DFT results

Q: What does r²SCAN give for Y2CuGa [Fm-3m]?
A: The mean linear expansion coefficient α at 300 K is 12.24 ×10⁻⁶ K⁻¹, the heat-capacity-weighted average of the mode Grüneisen parameters at 300 K is 1.452, the isobaric heat capacity C$_{p}$ at T = 300 K is 100.12 J/(mol K) and the third-law entropy at 298.15 K is 172.44 J/(mol K).

As measured, CuAlTe2 (I-42d) has a linear thermal expansion coefficient of 9.13 10⁻⁶/K (chalcopyrite, powder, 298 K, average over directions, (2a+c)/3, X-ray diffraction).
Task: estimate the PET-OMAD-S (machine-learned potential) result for CuAlTe2 [I-42d].
Answer: mean linear expansion coefficient α at 300 K 6.880 ×10⁻⁶ K⁻¹, heat-capacity-weighted average of the mode Grüneisen parameters at 300 K 0.804, isobaric heat capacity C$_{p}$ at T = 300 K 94.32 J/(mol K) and third-law entropy at 298.15 K 153.92 J/(mol K)

Q: What does PET-OMAD-S (machine-learned potential) give for YTi$_{2}$Al$_{9}$ [P$\bar{3}$m1]?
A: The mean linear expansion coefficient α at 300 K is 13.66 ×10⁻⁶ K⁻¹, the heat-capacity-weighted average of the mode Grüneisen parameters at 300 K is 1.642, the isobaric heat capacity C$_{p}$ at T = 300 K is 273.8 J/(mol K) and the third-law entropy at 298.15 K is 294.5 J/(mol K).

Experimentally, PbMoO4 (I41/a) has a linear thermal expansion coefficient of 18.7 10⁻⁶/K (powder, 298 to 1173 K, high-temperature X-ray diffraction), a Grüneisen parameter of 1.362 (298 K, Hill average from single-crystal elastic constants, ultrasonic pulse), a heat capacity of 119.7 J/(mol K) (298.15 K, evaluated compilation) and a standard entropy of 38.5 cal/(mol K) (single crystal, 298 K).
Task: estimate the GGA-PBEsol result for wulfenite (lead molybdate) (PbMoO4) [I4$_{1}$/a].
Answer: mean linear expansion coefficient α at 300 K 15.78 ×10⁻⁶ K⁻¹, heat-capacity-weighted average of the mode Grüneisen parameters at 300 K 1.576, isobaric heat capacity C$_{p}$ at T = 300 K 120.72 J/(mol K) and third-law entropy at 298.15 K 159.54 J/(mol K)